[DFT (r2SCAN)] Hf3Re2Zn in P4/mmm: reflectivity at 450 nm = 51 %, reflectivity at 550 nm = 44 %, reflectivity at 633 nm = 38 %, reflectivity at 650 nm = 38 %
[r2SCAN+U] Sr2MnUO6 in P21/c: Mn local moment = 4.20 μ_B, U local moment = 0.19 μ_B
[PBE0] lithium perchlorate in #62: calculated bandgap = 9.20 eV
[r2SCAN with hybrid band edges] amorphous Ti0.6Si0.4O1.45N0.36 on GaN (remark: a learned potential made the glass): valence band offset (VBO, barrier for holes) = 0.47 eV
[DFT (r2SCAN)] NaBi2NbO6 in #14: heat of formation = -1.98 eV atom⁻¹
[DFT (r2SCAN)] RhCuSn4 in #141: n(Sn 5p) per atom summed over filled states = 2.6, band center ε_5p − EF of occupied Sn states = -3.75 eV
[DFT (r2SCAN)] Ca2Cu3ZnGa4 in #115, neutral vacant Ga site (site 1 of 3), 30-atom cell, from the pure elements: E_form = 1.57 eV
[DFT (r2SCAN)] RbCuMgF6 in #74: average electron effective mass = 5.80 m_0
[DFT (r2SCAN)] Mg2PtAuGa in #15: average bond length from Pt to its 10 closest atoms = 2.770 Å, average bond length from Au to its 10 closest atoms = 2.785 Å
[DFT (r2SCAN)] GdZnAsO in #129, at 300 K: median phonon mean free path for heat conduction = 20 nm, median velocity of the phonons responsible for heat conduction = 2.2 km s⁻¹, median τ of heat-carrying phonons = 9.8 ps
[r2SCAN+rVV10] C6H12CoN8O8 in P-1: average net Bader charge per Co atom = 1.46 e, average net Bader charge per C atom = 0.94 e, average net Bader charge per O atom = -0.89 e, average net Bader charge per N atom = -0.70 e, average net Bader charge per H atom = 0.47 e
[r2SCAN with spin–orbit coupling] KAl2O2(PO4) in #15: SOC-induced valence-band spin splitting = 0.00 meV, spin-splitting parameter α of the valence band = 0.00 eV Å, conduction-band spin splitting Δc = 0.00 meV, CB spin-splitting coefficient α = 0.00 eV Å
[DFT (r2SCAN)] Sc5VRu6 in #65: first-neighbor distance r(V–Ru) = 2.63 Å, first-neighbor distance r(Sc–Ru) = 2.68 Å
[r2SCAN shifted to the HSE06 gap] B-type Ho2Si2O7 (remark: 4f levels left out): E_onset (direct absorption, α = 1/μm) = 7.05 eV, calculated absorption edge offset above Eg = 0.57 eV, E_onset (direct absorption, α = 10/μm) = 7.72 eV, optical absorption coefficient for vertical transitions at a wavelength of 589 nm = 0.00 per μm, limiting efficiency of a 0.5-micrometre-thick solar cell based on the direct absorption spectrum = 0.0 %
[DFT (r2SCAN)] B33 HfPt: atomic volume = 18.7 Å^3/atom; vs lab value: HfPt (Pm-3m): volume 16.85 Å³/atom (diffraction)
[SevenNet-l3i5 (machine-learned potential)] KNp2Te6 in Immm: Voigt–Reuss–Hill shear modulus = 12.00 GPa, E_VRH = 31.40 GPa, Poisson's ratio from the Hill-averaged bulk and shear moduli = 0.308, longitudinal sound speed in the polycrystalline material = 2.500 km s⁻¹, shear sound speed (polycrystalline) = 1.317 km s⁻¹, Debye temperature from elastic constants = 135.2 K